Crystal & Space group & Case & experimental value & Method & Remark & Electronic specific-heat coefficient γ [mJ/(mol K²)] \\
\hline
NiTe2 & Pnnm & - & NiTe2 (P-3m1): Sommerfeld coefficient 4.59 mJ/(mol K²) (from the low-temperature heat capacity, on a single crystal) & PBEsol+DMFT & - & 4.317 \\
orthorhombic HfZr2Sc3CoBi2 & Amm2 & - & - & PBEsol+DMFT & - & 17.820 \\
hexagonal V2InC & P6_3/mmc & - & - & PBEsol+DMFT & - & 6.940 \\
Nb4N5 & I4/m & - & - & PBEsol+DMFT & - & 4.428 \\
V4N3 & I4/mmm & - & - & PBEsol+DMFT & - & 16.968 \\
tetragonal LaRhIn4Si2 & P4/mmm & - & - & PBEsol+DMFT & - & 4.112 \\
cubic PdAu & Fd-3m & superlattice, 2/2 stacking & - & PBEsol+DMFT & - & 2.498 \\
tetragonal TiPt5P & P4/mmm & - & - & PBEsol+DMFT & - & 11.067 \\
VSi2 & Fm-3m & - & VSi2 (P6222): Sommerfeld coefficient 6.06 mJ/(mol K²) (low-temperature specific heat) & PBEsol+DMFT & - & 12.684 \\
tetragonal NbMn4Mo5 & P4/mmm & - & - & PBEsol+DMFT & doubtful: the result may owe much to the strain of another method's geometry & 102.0 \\
Fe3B & Pnma & - & - & PBEsol+DMFT & - & 44.56 \\
tetragonal ZrHf4Co & P4/mmm & - & - & PBEsol+DMFT & - & 16.110 \\